First-principles data

According to DFT-r2SCAN, Y2CoRu3 (R-3m) has a B_0 of 155 GPa. According to r²SCAN+rVV10, Rb3Sc2Cl9 (R-3c) has a B_0 of 20 GPa. At the DFT-PBE level, AlO(OH) (Pmn21) shows a B_0 of 151 GPa. Experiment gives it a bulk modulus of 162.9 GPa (single crystal, Brillouin scattering). At the DFT-PBEsol level, AsBeNa (No. 187) shows a B_0 of 46 GPa. According to r²SCAN+rVV10, NiCl2 (P21/c) has a B_0 of 26 GPa. Measurements on NiCl2 (R-3m) find a bulk modulus of 25.3 GPa. According to DFT-r2SCAN, AsGaNi (No. 216) has a B_0 of 122 GPa. At the DFT-r2SCAN level, AlLaMgPd2 (No. 119) shows a B_0 of 88 GPa. According to MACE-MPA-0 (machine-learned potential), Au3Cu (No. 221) has a B_0 of 134 GPa. At the DFT-r2SCAN level, Mo2N (No. 25) shows a B_0 of 321 GPa. Measurements on Mo2N (phase not stated) find a bulk modulus of 301 GPa. According to r²SCAN+rVV10, Ga2GeNa2Se6 (No. 43) has a B_0 of 27 GPa. At the RPBE level, KNbO3 (No. 221) shows a B_0 of 163 GPa. Experiment gives KNbO3 (Amm2) a bulk modulus of 142 GPa (high-pressure X-ray diffraction). At the DFT-r2SCAN level, IrTi4Zn3 (No. 47) (remark: doubtful: it relaxed to a cell whose proportions differ from the given one's by over 8%) shows a B_0 of 147 GPa. At the DFT-PBEsol level, Ga2Al4AsSb5 (P3m1) shows a B_0 of 56 GPa. At the EAM (force field) level, Cu15Pd (No. 187) shows a B_0 of 136 GPa. According to DFT-r2SCAN, MgScZn (No. 194) has a B_0 of 65 GPa. According to DFT-r2SCAN, CuO3Se (No. 61) has a B_0 of 63 GPa.